{"compound": "orthorhombic CdIn3GeN5", "space_group": "C2221", "method": "r2SCAN", "atomic volume [Å³/atom]": 14.6}
{"compound": "CsGaO2", "space_group": "Fd-3m", "method": "r2SCAN", "atomic volume [Å³/atom]": 18.6}
{"compound": "orthorhombic Hf2Nb2CN2", "space_group": "Imm2", "method": "PBEsol", "atomic volume [Å³/atom]": 12.6}
{"compound": "Sc2InGaN4", "space_group": "Ima2", "system": "at 5 GPa", "method": "r2SCAN", "atomic volume [Å³/atom]": 13.6}
{"compound": "SiO2", "space_group": "P21/c", "system": "-2.4% biaxial strain in the (001) plane", "method": "r2SCAN", "atomic volume [Å³/atom]": 13.8, "experiment": "unstrained SiO2 (P3221): volume = 13.03 Å³/atom (diffraction)"}
{"compound": "tetragonal Mn2IrRu2PtAl2", "space_group": "P-4m2", "method": "HSE06", "atomic volume [Å³/atom]": 13.8}
{"compound": "monoclinic MoO2I2", "space_group": "C2/c", "system": "at 2 GPa", "method": "rVV10", "atomic volume [Å³/atom]": 24.0}
{"compound": "orthorhombic SrAl2Se4", "space_group": "Cccm", "method": "PET-OMat-S (machine-learned potential)", "atomic volume [Å³/atom]": 27.7}
{"compound": "rhombohedral Cu2ZrCl6", "space_group": "R3", "method": "rVV10", "atomic volume [Å³/atom]": 23.4}
{"compound": "tetragonal SrRhNiSb2", "space_group": "P4/nmm", "method": "PBEsol", "atomic volume [Å³/atom]": 20.7}
{"compound": "tetragonal Ta2Pt", "space_group": "I4/mmm", "method": "PET-OMAD-S (machine-learned potential)", "atomic volume [Å³/atom]": 16.5}
{"compound": "C16H8F6O2", "space_group": "P21/c", "method": "r2SCAN+rVV10", "atomic volume [Å³/atom]": 10.1}
{"compound": "CaYRh2", "space_group": "P4/mmm", "method": "r2SCAN", "atomic volume [Å³/atom]": 19.9}
{"compound": "triclinic C10H12N2O8Se2", "space_group": "P-1", "method": "rVV10", "atomic volume [Å³/atom]": 11.0}
{"compound": "tetragonal Zr4Ni4LiAg", "space_group": "P4/mbm", "method": "r2SCAN", "atomic volume [Å³/atom]": 16.5}
{"compound": "Cs3K3MnCl8", "space_group": "R-3m", "method": "r2SCAN+U+rVV10", "atomic volume [Å³/atom]": 35.6}
{"compound": "monoclinic Sr3Al2Cd4", "space_group": "C2/m", "method": "r2SCAN", "atomic volume [Å³/atom]": 28.2}
{"compound": "tetragonal ordered ZrIn0.5Al0.5", "space_group": "I-4m2", "method": "r2SCAN", "atomic volume [Å³/atom]": 21.1}
{"compound": "rhombohedral YFe2O4", "space_group": "R-3m", "method": "r2SCAN", "atomic volume [Å³/atom]": 12.4}
{"compound": "Co2Rh3Pt4", "space_group": "C2/m", "method": "r2SCAN", "atomic volume [Å³/atom]": 14.1}
{"compound": "orthorhombic HfFeP", "space_group": "Pnma", "method": "r2SCAN", "atomic volume [Å³/atom]": 14.1}
{"compound": "orthorhombic Ca2Ag5Ga3", "space_group": "Cmc21", "method": "r2SCAN", "atomic volume [Å³/atom]": 19.9}
{"compound": "monoclinic Pd8Ge2P", "space_group": "C2/m", "method": "r2SCAN", "atomic volume [Å³/atom]": 14.9}
{"compound": "hexagonal ordered Sn0.5Ge0.5", "space_group": "P63mc", "method": "PBEsol", "atomic volume [Å³/atom]": 28.5}